Computed values

Pt8Li (I4/mmm) (on the lattice of Pt8Cu) was studied in DFT-PBEsol, where its bulk modulus B_0 equals 246 GPa.
Within r2SCAN+rVV10, Rb2TaTe3 (P-1) is found to have a bulk modulus B_0 of 14 GPa.
Within DFT-r2SCAN, Zn2Ge3O8 (C2/m) is found to have a bulk modulus B_0 of 172 GPa.
In experiments on WB2 (P63/mmc), the bulk modulus is 349 GPa (powder, ultrasonic). Within DFT-PBE, omega-tungsten diboride is found to have a bulk modulus B_0 of 322 GPa.
TiTa2Te4 (C2/m) was studied in DFT-r2SCAN, where its bulk modulus B_0 equals 72 GPa.
Experimentally, CsCl (Pm-3m) has a bulk modulus of 17.12 GPa (CsCl structure, Murnaghan fit to 45 kbar, piston displacement compression). α-cesium chloride was studied in r2SCAN+rVV10, where its bulk modulus B_0 equals 21 GPa.
Within r2SCAN+U, CuNi2O4 (Fd-3m) is found to have a bulk modulus B_0 of 187 GPa.
Within DFT-r2SCAN, ordered ScIn0.5Al0.5 (Fm-3m) is found to have a bulk modulus B_0 of 77 GPa.
Sc4Ti9C11 (C2/m) was studied in DFT-r2SCAN, where its bulk modulus B_0 equals 181 GPa.
AuInAl (P4/nmm) was studied in DFT-r2SCAN, where its bulk modulus B_0 equals 95 GPa.
Within r2SCAN+rVV10, K2GeSe3 (P2_1/c) is found to have a bulk modulus B_0 of 15 GPa.
Within PET-OMat-S (machine-learned potential), LiInAs (P-3m1) is found to have a bulk modulus B_0 of 38 GPa.
When TiBe12 (I4/mmm) is measured, the bulk modulus is 134 GPa (298 K, adiabatic). Within PET-MAD, Reuss's bound at 300 K, on a structure that the potential relaxed and DFT didn't, tetragonal titanium beryllide is found to have a bulk modulus B_0 of 107 GPa.
Within DFT-r2SCAN, ordered Hf0.5Zr0.5Ta2 (F-43m) is found to have a bulk modulus B_0 of 150 GPa.
Zr10C9 (C2/c) was studied in DFT-r2SCAN, where its bulk modulus B_0 equals 207 GPa.
Within DFT-r2SCAN, Hf2BeSi (P2_1/m) is found to have a bulk modulus B_0 of 148 GPa.
When NiSO4·H2O (C2/c) is measured, the bulk modulus is 60 GPa (monoclinic kieserite type (alpha), high-pressure crystallography). dwornikite (NiSO4·H2O) was studied in BEEF-vdW, Reuss's bound, as under hydrostatic pressure, where its bulk modulus B_0 equals 56 GPa.
Experiment gives B2O3 (amorphous) a bulk modulus of 13 GPa (adiabatic). B2O3 (boron oxide) (Pbcn) was studied in DFT-r2SCAN, where its bulk modulus B_0 equals 164 GPa.
Within DFT-HSE06, CaCu2SiAs (I4mm) is found to have a bulk modulus B_0 of 84 GPa.
Within r2SCAN+rVV10, CsCeS2 (R-3m) is found to have a bulk modulus B_0 of 42 GPa.
Within DFT-r2SCAN, V4CrGa4 (I4/mmm) is found to have a bulk modulus B_0 of 134 GPa.
Au7Pb (Fm-3m) was studied in PET-OMat-S (machine-learned potential), where its bulk modulus B_0 equals 105 GPa.
Within r2SCAN+rVV10, TiV2O4 (Fd-3m) is found to have a bulk modulus B_0 of 193 GPa.
Ti2VO5 (C2/c) was studied in r2SCAN+U, where its bulk modulus B_0 equals 189 GPa.
Within PET-MAD-S 1.6 (machine-learned potential), RbNaTeCl6 (P312) is found to have a bulk modulus B_0 of 12 GPa.
MnNi4 (Immm) was studied in DFT-r2SCAN, where its bulk modulus B_0 equals 188 GPa.
Pb5ZnSe6 (C2/m) was studied in DFT-PBEsol, where its bulk modulus B_0 equals 52 GPa.
PdAuCu (I4mm) was studied in DFT-PBEsol, where its bulk modulus B_0 equals 183 GPa.
Within DFT-r2SCAN, MnFe2Ge2 (Pmma) is found to have a bulk modulus B_0 of 111 GPa.
Within DFT-PBEsol, TiS (P63/mmc) is found to have a bulk modulus B_0 of 155 GPa.
Ag6CoF12 (P-1) was studied in r2SCAN+U, where its bulk modulus B_0 equals 68 GPa.
SnPbSi (P3m1) was studied in DFT-HSE06, where its bulk modulus B_0 equals 46 GPa.